Simulation summary

GGA-PBE predicts that trigonal MgPbSeTe (P3m1) (remark: doubtful) has a lattice constant c of 7.791 Å.

GGA-PBE gives rhombohedral Hf3N2 (R3m) (-0.8% biaxial strain in the (10-10) plane) a lattice constant c of 23.63 Å, a density of 13.52 g/cm³, a mean distance to the nearest neighbour of 2.239 Å, a shortest distance from N to its first shell of neighbours of 2.223 Å, a longest distance from N to its first shell of neighbours of 2.322 Å and a strain normal to the (10-10) plane of 0.548 %.

r²SCAN predicts that hexagonal Ru2B3 (P63/mmc) (+1% biaxial strain in the (10-10) plane) has a lattice constant c of 12.91 Å, a density of 8.210 g/cm³, a mean distance to the nearest neighbour of 2.057 Å, a shortest distance from B to its first shell of neighbours of 1.853 Å, a longest distance from B to its first shell of neighbours of 2.206 Å and a strain normal to the (10-10) plane of -0.758 %. When unstrained Ru2B3 (W2B5 type, P63/mmc) is measured, a = 2.904, c = 12.812 Å (arc-melted, X-ray powder diffraction). When unstrained Ru2B3 (hexagonal, P63/mmc) is measured, the density is 8.32 g/cm³ (theoretical density).

GGA-PBEsol predicts that GaAl2BN4 (I-42m) (-0.8% biaxial strain in the (100) plane) has a lattice constant c of 8.253 Å, a density of 4.261 g/cm³, a mean distance to the nearest neighbour of 1.716 Å, a shortest distance from Ga to its first shell of neighbours of 1.968 Å, a longest distance from Ga to its first shell of neighbours of 1.968 Å and a strain normal to the (100) plane of 0.750 %.

GGA-PBEsol predicts that tetragonal Al3GaN4 (I-42m) (-4.5% biaxial strain in the (100) plane) has a lattice constant c of 8.414 Å, a density of 4.210 g/cm³, a mean distance to the nearest neighbour of 1.872 Å, a shortest distance from N to its first shell of neighbours of 1.864 Å, a longest distance from N to its first shell of neighbours of 1.926 Å and a strain normal to the (100) plane of 4.488 %.

GGA-PBE gives trigonal GeSi5C6 (P31m) (-0.5% biaxial strain in the (10-10) plane) a lattice constant c of 5.103 Å, a density of 3.676 g/cm³, a mean distance to the nearest neighbour of 1.898 Å, a shortest distance from Si to its first shell of neighbours of 1.878 Å, a longest distance from Si to its first shell of neighbours of 1.908 Å and a strain normal to the (10-10) plane of 0.166 %.

GGA-PBEsol predicts that 3R-CaSi2 (R-3m) (-1.2% uniaxial strain along [11-20]) has a lattice constant c of 15.69 Å, a density of 2.452 g/cm³, a mean distance to the nearest neighbour of 2.613 Å, a shortest distance from Ca to its first shell of neighbours of 3.051 Å, a longest distance from Ca to its first shell of neighbours of 3.102 Å and a mean transverse strain of 0.257 %. When unstrained CaSi2 (3-layer polytype, R-3m) is measured, a = 3.825, c = 15.882 Å (powder X-ray diffraction). When unstrained CaSi2 (C12, R-3m) is measured, the density is 2.5 g/cm³.

r²SCAN predicts that hexagonal close-packed lanthanum (-0.75% biaxial strain in the (10-10) plane) has a lattice constant c of 5.963 Å, a density of 6.141 g/cm³, a mean distance to the nearest neighbour of 3.706 Å, a shortest distance from La to its first shell of neighbours of 3.706 Å, a longest distance from La to its first shell of neighbours of 3.826 Å and a strain normal to the (10-10) plane of 0.560 %. As measured, unstrained La (hexagonal, P63/mmc) has a density of 6.15 g/cm³.

GGA-PBEsol gives 2H-SiC (P63mc) (+4.5% biaxial strain in the (10-10) plane) a lattice constant c of 5.274 Å, a density of 2.988 g/cm³, a mean distance to the nearest neighbour of 1.898 Å, a shortest distance from Si to its first shell of neighbours of 1.898 Å, a longest distance from Si to its first shell of neighbours of 1.973 Å and a strain normal to the (10-10) plane of -1.297 %. When unstrained SiC (2H wurtzite, P63mc) is measured, the density is 3.2 g/cm³ (single crystal, X-ray density, X-ray diffraction). When unstrained SiC (wurtzite, P63mc) is measured, a = 3.076, c = 5.048 Å (298 K).

GGA-PBEsol predicts that tetragonal Al2NiRu (P4/mmm) (-0.5% uniaxial strain along [100]) has a lattice constant c of 5.682 Å, a density of 7.098 g/cm³, a mean distance to the nearest neighbour of 2.532 Å, a shortest distance from Ni to its first shell of neighbours of 2.531 Å, a longest distance from Ni to its first shell of neighbours of 2.977 Å and a mean transverse strain of 0.154 %.

GGA-PBEsol predicts that trigonal Zn2BeS3 (P3m1) (+1% biaxial strain in the (10-10) plane) has a lattice constant c of 9.119 Å, a density of 3.676 g/cm³, a mean distance to the nearest neighbour of 2.212 Å, a shortest distance from Zn to its first shell of neighbours of 2.292 Å, a longest distance from Zn to its first shell of neighbours of 2.327 Å and a strain normal to the (10-10) plane of -0.781 %.

GGA-PBEsol predicts that GaAlO3 (R32) (-2.4% biaxial strain in the (11-20) plane) has a lattice constant c of 25.89 Å, a density of 5.421 g/cm³, a mean distance to the nearest neighbour of 1.861 Å, a shortest distance from Ga to its first shell of neighbours of 1.872 Å, a longest distance from Ga to its first shell of neighbours of 2.084 Å and a strain normal to the (11-20) plane of 1.718 %.